Simulation summary

| crystal | space group | case | method | remark | result | lab value |
|---|---|---|---|---|---|---|
| AsSeF | P6$_3$mc, hexagonal | - | GGA-PBEsol | - | elastic constant C13 11.67 GPa; elastic constant C33 17.61 GPa; elastic constant C44 5.18 GPa; Poisson's ratio (Hill average) 0.259 | - |
| Mg$_3$Ag$_4$ | I4/mmm, tetragonal | - | r2SCAN meta-GGA | - | nearest neighbours (Mg–Ag) 2.80 Å | - |
| α-Zn$_2$V$_2$O$_7$ | - | - | r2SCAN meta-GGA | - | mean phonon frequency (Zn) 176 cm-1; mean phonon frequency (V) 414 cm-1; mean phonon frequency (O) 433 cm-1 | - |
| SrNi$_2$TeO$_6$ | R3, rhombohedral | - | r2SCAN+U | - | electrons per atom (filled shells, O 2p) 5.1; band centre from the valence band top (filled shells, O 2p) -2.70 eV | - |
| BaAu$_2$Ge | P6$_3$/mmc, hexagonal | on the lattice of BaNi2Ge | HISS | - | density of states within about 0.2 eV of the Fermi level 0.323 states/eV per atom | - |
| ScCr$_2$B$_6$ | P6/mmm, hexagonal | - | BLYP+SOC | - | magnetic moment 0.29 μB/atom | - |
| VB$_4$ | Pnnm, orthorhombic | (101) surface | r2SCAN meta-GGA | - | surface energy 2.18 J/m2 | - |
| SrAu$_2$Te$_2$ | I4$_1$/amd, tetragonal | - | HSE06 hybrid DFT | - | calculated band gap 1.92 eV | - |
| Sr2CaAu6 | P6/mmm | - | r2SCAN meta-GGA | - | electrons per atom (filled shells, Au 5d) 9.8; band centre from the Fermi level (filled shells, Au 5d) -4.43 eV | - |
| CaMgTi$_2$O$_6$ | P4$_2$/nmc, tetragonal | - | HSE06 hybrid DFT | - | calculated band gap 3.90 eV | - |
| Sr$_2$Cu$_3$Si$_5$ | Ibam, orthorhombic | - | r2SCAN meta-GGA | - | calculated band gap 0.00 eV | - |
| RbCeCo$_2$Cl$_8$ | R$\bar{3}$, rhombohedral | - | r2SCAN+U+rVV10 | - | magnetic moment 0.58 μB/atom | - |
| LaAuIn | Imm2 | - | r2SCAN meta-GGA | - | elastic constant (C11) 140 GPa; elastic constant (C12) 39.4 GPa; elastic constant (C13) 70.0 GPa; elastic constant (C22) 98.3 GPa; elastic constant (C23) 42.9 GPa; elastic constant (C33) 127 GPa | - |
| In4AlP5 | Imm2 | - | HSE06 hybrid DFT | - | hole mass (harmonic mean over directions) 0.245 m_e | - |
| perovskite LaRhO$_3$ | - | - | r2SCAN meta-GGA | - | electron density of states mass 5.0 m_e; effective density of conduction states at 300 K 2.8e+20 per cm³; distance to the next conduction band 0.00 eV; hole mass 2.2 m_e; hole density of states mass 2.2 m_e; effective density of valence states at 300 K 7.9e+19 per cm³ | - |
| LaTaO$_4$ | P2/c, monoclinic | - | r2SCAN meta-GGA | - | static dielectric constant 16.7 | LaTaO4 (monoclinic P21/c): static permittivity = 21.2 (ceramic, 300 K, infrared reflectivity fit) |
| EuSiTeO$_6$ | P312, trigonal | - | r2SCAN meta-GGA | - | volume 12.7 Å³/atom | - |
| Ba$_2$NbMoO$_6$ | Fm$\bar{3}$m, cubic | at 10 GPa | OFR2 | not the ground state | magnetic moment 0.04 μB/atom | - |
| MgSc$_2$GeO$_6$ | P$\bar{3}$m1, trigonal | +0.8% biaxial strain in the (0001) plane | SevenNet-l3i5 (machine-learned potential) | - | volume 12.7 Å³/atom | - |
| Na$_2$MnZr$_2$S$_6$ | C2/m, monoclinic | - | r2SCAN meta-GGA | - | field gradient Vzz (Na) -0.31 ×10²¹ V/m²; field gradient's asymmetry (Na) 0.01; quadrupole coupling size (Na) 0.772 MHz; highest NQR line (Na) 0.386 MHz; field gradient Vzz (Mn) -1.48 ×10²¹ V/m²; field gradient's asymmetry (Mn) 0.68 | - |
| K$_2$ThSb$_2$ | P$\bar{3}$m1, trigonal | - | r2SCAN+D3(BJ)-ATM+SOC | doubtful | electron effective mass 0.76 m_e | - |
| BaRhBiO$_6$ | P$\bar{3}$1c, trigonal | - | r2SCAN meta-GGA | - | largest spin moment on one atom 1.070 μB; energy relative to the P312 order -2.059 meV/atom | - |
| K$_2$GeI$_4$ | I4/mmm, tetragonal | - | evGW0@r2SCAN | - | calculated smallest direct gap 1.522 eV | - |
| junction between strontium zirconate and lead hafnate, strained to SrZrO$_3$ (001) | - | - | a dielectric-dependent hybrid + SOC | this method failed a lab check: barrier for electrons | electron barrier from the first layer into the second -1.14 eV | - |
| CaY$_2$Au$_4$Zn | R$\bar{3}$m, rhombohedral | - | r2SCAN meta-GGA | - | mean Bader basin volume (Ca) 12.8 Å³; mean Bader basin volume (Y) 14.9 Å³; mean Bader basin volume (Au) 27.9 Å³; mean Bader basin volume (Zn) 16.0 Å³ | - |
| α-BaCu$_2$Se$_2$ | - | F dopant on a Se site (F$_{Se}$), site 4c at 0.34 0.25 0.46 | HSE06 hybrid DFT | - | transition level above valence band (+1/-1) 1.45 eV; transition level below conduction band (+1/-1) 0.24 eV | - |
| CdCl2-type NiI2 | R-3m | - | BEEF-vdW | - | spin moment of Ni 1.28 μB | ordered moment = 1.6 μB (for Ni, at 4.2 K) |
| ordered Zr$_{0.5}$Ti$_{0.5}$Te$_2$ | P2/m, monoclinic | - | r2SCAN+rVV10 | - | interband ε2 (3 eV) 9.8; interband ε2 (5 eV) 7.2 | - |
| K$_9$Ni$_5$Sn$_5$O$_{19}$ | P1, triclinic | - | r2SCAN+U | - | magnetic moment 0.00 μB/atom | - |
| TiAl3-type Pd3In | I4/mmm | -1% biaxial strain in the (001) plane | DFT-LDA | - | density of states within about 0.2 eV of the Fermi level 0.495 states/eV per atom; mean Fermi velocity 5.444 10⁵ m/s | - |
| FrAg$_2$CuSe$_2$ | C2/m, monoclinic | - | GAM | - | lowest optical phonon at the zone centre (negative if imaginary) 35.14 cm⁻¹ | - |
| amorphous 97.4HfO$_2$-2.6La$_2$O$_3$ (mol%) | - | - | r2SCAN+rVV10 | a learned potential made the glass | harmonic heat capacity (500 K) 0.319 J/(g K); harmonic heat capacity (600 K) 0.330 J/(g K) | - |